First-principles data

We ran r2SCAN on distorted perovskite strontium hafnium sulfide and found that its calculated minimum direct band gap is 1.02 eV and its calculated E_g^SOC is 1.02 eV.
We ran HSE06 on Zn4ZrTiO8 (space group C2/m) and found that its calculated minimum direct band gap is 3.80 eV and its calculated E_g^SOC is 3.54 eV.
When IrAg3F7 (space group Cm) is calculated with HSE06, the calculated minimum direct band gap is 1.73 eV.
We ran HSE06 on NbPbF6 (space group C2/m) and found that its calculated minimum direct band gap is 2.32 eV.
We ran r2SCAN+rVV10 on C16H20N10O4S2Zn (space group P-1) and found that its calculated minimum direct band gap is 2.88 eV.
We ran HSE06 on Na2B2S7 (space group C2/c) and found that its calculated minimum direct band gap is 3.63 eV and its calculated E_g^SOC is 3.51 eV.
When BaN2H6Se2 (space group P-1) is calculated with HSE06, the calculated minimum direct band gap is 2.74 eV and the calculated E_g^SOC is 2.40 eV.
When MgAs2 (space group I4_122) is calculated with GW (G0W0@r2SCAN), the calculated minimum direct band gap is 1.72 eV, the Z factor at the valence band edge is 0.76, the renormalisation factor Z at the conduction-band minimum is 0.79, the calculated E_g^SOC is 1.70 eV and the calculated SOC-corrected minimum direct gap is 1.70 eV.
We ran HSE06 on Lu4Al2O9 (space group P21/c) and found that its calculated minimum direct band gap is 5.85 eV and its calculated E_g^SOC is 5.62 eV.
When wolframite-type MgWO4 (space group P2/c) (on the r2SCAN structure) is calculated with G0W0@r2SCAN, the calculated minimum direct band gap is 5.44 eV. When it is measured, the optical gap is 4.17 eV (at an unstated temperature, by ultraviolet–visible spectroscopy, on a sample made by solid-state reaction).
When Y2O3 (space group P21/m) is calculated with HSE06, the calculated minimum direct band gap is 5.22 eV and the calculated E_g^SOC is 5.22 eV. As measured, Y2O3 (Ia-3) has a band gap of 5.5 eV and a band gap of 5.6 eV (approximate).
We ran r2SCAN on MoWN4 (space group F-43m) and found that its calculated minimum direct band gap is 0.65 eV.
We ran r2SCAN on LaSiF7 (space group P2_1/c) and found that its calculated minimum direct band gap is 7.10 eV.
We ran HSE06 on TaTiScO6 (space group P4_2nm) and found that its calculated minimum direct band gap is 4.02 eV, its calculated E_g^SOC is 3.91 eV and its calculated SOC-corrected minimum direct gap is 4.01 eV.
When MoSrON2 (space group P1) is calculated with r2SCAN, the calculated minimum direct band gap is 1.12 eV.
We ran HSE06 on CoK3O2 (space group Pnma) and found that its calculated minimum direct band gap is 2.93 eV.
When Ti2ULi2Se6 (space group C2/m) is calculated with HSE06, the calculated minimum direct band gap is 1.02 eV.
When RbPuO5P (space group C2/c) is calculated with HSE06, the calculated minimum direct band gap is 2.71 eV.
We ran HSE06 on C6H8CdN10O4 (space group C2/c) and found that its calculated minimum direct band gap is 5.75 eV and its calculated E_g^SOC is 5.72 eV.
When calcium polonide (space group Fm-3m) is calculated with HSE06, the calculated minimum direct band gap is 2.41 eV, the volumetric mass density is 5.92 g cm⁻³ and the formation energy with respect to competing phases is -453 meV atom⁻¹. Measurements on it find a density of 6.04 g/cm³ (halite type).
When AgHF4 (space group Cmcm) is calculated with r2SCAN+rVV10, the calculated minimum direct band gap is 1.41 eV.
We ran HSE06 on Cd2AgRb3F9 (space group P-3m1) and found that its calculated minimum direct band gap is 1.42 eV.
We ran HSE06 on Zn2CdMg2Se5 (space group Imm2) and found that its calculated minimum direct band gap is 2.46 eV and its calculated E_g^SOC is 2.39 eV.
We ran HSE06 on C24H16Mo3N4O9 (space group C2) and found that its calculated minimum direct band gap is 3.36 eV and its calculated E_g^SOC is 3.31 eV.